MACE-MPA-0 (machine-learned potential) gives CaCoRuGe2 (calcium cobalt ruthenium germanide) [I-4m2, No. 119] a K_0 of 93 GPa. r²SCAN predicts that Cs2TlF6 [Fm-3m] has a K_0 of 15 GPa. r²SCAN predicts that La10Si8O3 [P6/mmm, No. 191] has a K_0 of 84 GPa. r²SCAN predicts that BaNi2Sb2 (barium nickel antimonide) [C2/m, No. 12] has a K_0 of 54 GPa. PET-MAD-S 1.6 (machine-learned potential) predicts that CaGeTeSe [P2/m] has a K_0 of 49 GPa. RPBE predicts that kalininite (Cr2ZnS4) has a K_0 of 78 GPa. In experiments on it, the bulk modulus is 96 GPa (300 K, synchrotron powder XRD in a diamond anvil cell with helium). r²SCAN predicts that GaO [Imm2] has a K_0 of 76 GPa. PET-OMAD-S (machine-learned potential) predicts that BiCsSeS [Cm, No. 8] has a K_0 of 35 GPa. PBEsol predicts that intermetallic Ta2Nb3W [Cmmm, No. 65] has a K_0 of 210 GPa. r²SCAN predicts that V3Mg3BaTlO12 [Imma, No. 74] has a K_0 of 88 GPa. r2SCAN+U+rVV10 gives CuAs2O6 [C2/m, No. 12] a K_0 of 171 GPa. r2SCAN+U predicts that WOF3 [P2_12_12_1, No. 19] has a K_0 of 37 GPa. r2SCAN+rVV10 gives Bi2TlAsTe2 [P-3m1, No. 164] a K_0 of 44 GPa. r²SCAN predicts that PuB2C [R-3m, No. 166] has a K_0 of 160 GPa. r²SCAN predicts that EuAu2Si2 [I4/mmm] has a K_0 of 104 GPa. r²SCAN gives intermetallic Ni3Au2Al2 [R-3m, No. 166] a K_0 of 156 GPa. r²SCAN gives Gd5Pd2Sb (gadolinium palladium antimonide) [I4/mcm, No. 140] a K_0 of 61 GPa. r²SCAN gives intermetallic Ni2Pt [Cmcm, No. 63] a K_0 of 229 GPa. r²SCAN predicts that La18Co28In3 [I4/mmm] has a K_0 of 71 GPa. r²SCAN gives Fe2PtAlC (iron platinum aluminum carbide) [P4/mmm, No. 123] (remark: doubtful) a K_0 of 186 GPa. r2SCAN+U predicts that CoCa2SbO6 [P2_1/m, No. 11] has a K_0 of 163 GPa. r²SCAN predicts that Al2ZnSi4P2S [R3m, No. 160] has a K_0 of 88 GPa. r²SCAN gives TiNb2C2 [R-3m] a K_0 of 236 GPa. r²SCAN gives La6RuIrPt2 [R3] a K_0 of 47 GPa.